r2SCAN+SOC predicts that the Sc-Ta-Fe compound Sc<sub>3</sub>TaFe<sub>8</sub> (space group P3m1) has a MAE per unit volume of 1.45 MJ/m³, an E<sub>MAE</sub> of 0.19 meV per magnetic atom, a magnetic anisotropy field H<sub>K</sub> of 3.8 T, a magnetic hardness parameter of 1.39, a theoretical maximum energy product of 187 kJ/m³ and a total spin magnetisation (μ₀M_spin) of 0.97 T. r2SCAN+SOC gives MnAl2Te4 (space group I-42m) a MAE per unit volume of 0.018 MJ/m³ and an E<sub>MAE</sub> of 0.025 meV per magnetic atom. r2SCAN+SOC predicts that Ba4ZrRu3O12 (space group R-3m) has a MAE per unit volume of -6.02 MJ/m³ and an E<sub>MAE</sub> of -5.3 meV per magnetic atom. r2SCAN+SOC predicts that manganese cobalt boride (MnCoB<sub>2</sub>) (space group Pmc2<sub>1</sub>) has a MAE per unit volume of 0.22 MJ/m³, an E<sub>MAE</sub> of 0.043 meV per magnetic atom, a magnetic hardness parameter of 0.62, a theoretical maximum energy product of 140 kJ/m³ and a total spin magnetisation (μ₀M_spin) of 0.84 T. Measurements on Co0.5Mn0.5B (alloy, Pnma) find a saturation moment per atom of 0.4245 μB (VSM). r2SCAN+SOC gives the Y-Hf-Fe compound Y<sub>3</sub>HfFe<sub>8</sub> (space group R3m) a MAE per unit volume of 0.27 MJ/m³, an E<sub>MAE</sub> of 0.041 meV per magnetic atom, a magnetic anisotropy field H<sub>K</sub> of 0.80 T, a magnetic hardness parameter of 0.69, a theoretical maximum energy product of 146 kJ/m³ and a total spin magnetisation (μ₀M_spin) of 0.86 T. r2SCAN+SOC gives the Co-Ni compound Co<sub>5</sub>Ni<sub>4</sub> (space group I4/mmm) a MAE per unit volume of 0.33 MJ/m³, an E<sub>MAE</sub> of 0.022 meV per magnetic atom, a magnetic anisotropy field H<sub>K</sub> of 0.58 T, a magnetic hardness parameter of 0.45, a theoretical maximum energy product of 395 kJ/m³ and a total spin magnetisation (μ₀M_spin) of 1.44 T. r2SCAN+SOC predicts that Sr4Mn3O8Cl2 (space group I4/mmm) has a MAE per unit volume of 0.96 MJ/m³ and an E<sub>MAE</sub> of 0.48 meV per magnetic atom.